Calculated properties

| Formula | Space group | System | Functional | Remark | Result | expt. |
|---|---|---|---|---|---|---|
| Ba6Bi2NS | Fm-3m | - | r2SCAN+rVV10 | - | interband imaginary permittivity ε″ at 3 eV 15; interband imaginary permittivity ε″ at 5 eV 4.0 | - |
| NaLi2AuI4 | I-42m | - | DFT-r2SCAN | doubtful | hole effective mass (harmonic mean over directions) 1.212 m_0 | - |
| PrP5 | P21/m | - | DFT-r2SCAN | - | √⟨u²⟩ per Cartesian component for Pr at 0 K 0.036 Å; √⟨u²⟩ per Cartesian component for P at 0 K 0.051 Å | - |
| BaMgPdAg | R3m | - | DFT-r2SCAN | - | optical dielectric constant (real part, 633 nm) -6.3; Im(ε) at 633 nm 6.8 | - |
| Mg3CrN4 | Pmn21 | - | DFT-r2SCAN | - | strongest IR peak position 710 1/cm; maximum IR mode intensity 2281 km/mol; ΣI_IR 8605 km/mol; highest infrared-active longitudinal optical mode frequency 905 1/cm | - |
| In4Se3S | Pmn21 | - | r2SCAN+rVV10 | - | mean Bader charge on indium atoms 0.90 e; mean Bader charge on selenium atoms -0.88 e; mean Bader charge on sulfur atoms -0.98 e | - |
| Fe5Pd7 | C2/m | - | DFT-PBEsol | - | heat of formation -0.02 eV atom⁻¹ | - |
| AuInSb2 | P2/m | - | r2SCAN+rVV10 | - | volume 26.0 Å3/atom | - |
| NpAsS | P21/m | - | DFT-r2SCAN | - | magnetic polarization J 0.70 T; spin polarization at the Fermi level 54 % | - |
| Fe3Al2Si3 | P-1 | hydrogen in an interstitial position (H_{i}) | r2SCAN with HSE06 band edges | further charges may be stable | ε(+1/0) − E_v 0.45 eV; E_c − ε(+1/0) 0.55 eV | - |
| CoRhPt2 | P4/mmm | - | r2SCAN+SOC | - | spin contribution to the magnetization 0.66 T | - |
| HfNbCN | R3m | - | DFT-r2SCAN | - | magnitude of the Nb quadrupole coupling constant 11.8 MHz; highest ν_NQR(Nb) 1.97 MHz; V_zz at the C nucleus 0.08 ×10²¹ V/m²; EFG asymmetry parameter η at the C site 0.00; V_zz at the N nucleus -0.39 ×10²¹ V/m²; EFG asymmetry parameter η at the N site 0.00 | - |
| Ti(0001) [P63/mmc] on a Pd16S7(110) [I-43m] substrate | - | - | r2SCAN+rVV10 | - | shortest nearest-neighbour distance across the interface 2.32 Å | - |
| MgCoBO4 | Pnma | O vacancy, site 4c at 0.05 0.25 0.74 | r2SCAN with HSE06 band edges | - | number of unpaired electrons (q = +1) 1; number of unpaired electrons (q = 0) 0.00 | - |
| ZrSiO4 | - | diffusion of interstitial lithium, zircon-type, singly positive | RPA+ on HSE06's orbitals | this method missed its lab check | migration energy E_m parallel to [0 0 1] 0.07 eV | - |
| Sr2Pt3AuAl4 | P-4m2 | - | DFT-r2SCAN | - | density of electronic states at ε_F 0.50 per eV per atom | - |
| InS | Pnnm | - | DFT-HSE06 | - | theoretical minimum direct band gap 2.65 eV; density ρ 4.77 g/cm^3; energy relative to competing phases 18 meV per atom | smallest direct gap = 2.58 eV (orthorhombic, single crystal, 10 K, optical absorption), density = 5.18 g/cm³ |
| GeTeSe | I41/acd | - | r2SCAN+rVV10 | - | heat of formation -0.14 eV atom⁻¹ | - |
| K4Os2OCl10 | I4/mmm | - | r2SCAN+rVV10 | - | cohesive energy with SOC 3.67 eV atom⁻¹ | - |
| Zr3N2 | R-3m | pressurized to 3 GPa | DFT-r2SCAN | - | wavenumber of the lowest-lying optical phonon at the Brillouin zone centre (negative if imaginary) 101.2 1/cm | - |
| Mg2GeZnO4 | Pmm2 | - | DFT-r2SCAN | - | theoretical min. direct gap 2.772 eV | - |
| Sr3Ca3SnS8 | R-3m | - | r2SCAN+rVV10 shifted to the HSE06 gap | - | static refractive index n(0) 2.16; optical permittivity ε_opt 4.67; n at 589 nm 2.32; optical anisotropy Δn in the long-wavelength limit 0.005; birefringence Δn at 589 nm 0.014; energy at which direct absorption first reaches 1 per micrometre 2.18 eV | - |
| FeCoNi4 | Pmmm | - | DFT-r2SCAN | - | theoretical E_g 0.00 eV | - |
| I4/mmm Ba4As2O(001) on P21 HfZrO4(001) [ferroelectric hafnia (100)] | - | - | r2SCAN+rVV10 with HSE06 band edges | - | VBM of Ba4As2O relative to HfZrO4 4.00 eV; CBM of Ba4As2O relative to HfZrO4 -0.59 eV | - |
| Ba2Cu2US5 | C2/m | - | DFT-r2SCAN | - | magnitude of the Cu quadrupole coupling constant 11.7 MHz; highest ν_NQR(Cu) 6.09 MHz | - |
| SrZnOSe | Cmc21 | - | r2SCAN shifted to the HSE06 gap | - | refractive index for 589 nm light polarised parallel to the a-axis 2.32; n (E ∥ b, λ = 589 nm) 2.16; refractive index along the c axis at 589 nm 2.14 | - |
| Na2Ni2(SO4)3 | C2/c | - | r2SCAN+U | - | maximum on-site magnetic moment 1.74 μB; magnetic polarization J 0.00 T; ferromagnetic stabilization energy relative to the lowest competing magnetic order -7 meV per magnetic atom | - |
| Ti8In4CN3 | P-3m1 | - | DFT-r2SCAN | - | volume 14.5 Å3/atom | - |
| a-(La2O3)0.504(Al2O3)0.176(HfO2)0.319 | - | - | r2SCAN+rVV10 | a learned potential made the glass | density ρ 6.325 g/cm^3; E 93.116 GPa; average cation CN 6.150; mean bond distance 2.314 Å; formation energy per atom -3.634 eV atom⁻¹ | - |
| Rb2K2CdP2 | R-3m | - | DFT-PBEsol | - | Debye characteristic temperature from elastic data 170.0 K | - |
| TmMn6Al6 | Imm2 | (121) surface | DFT-r2SCAN | - | surface energy γ 1.75 J/m2 | - |
| Mn2InN | P63/mmc | compare: mixture | RPBE | - | RPBE equilibrium volume 13.79 Å3/atom; RPBE formation energy -0.056 eV atom⁻¹; largest magnetic moment on any atom in GGA-RPBE 2.73 μB | - |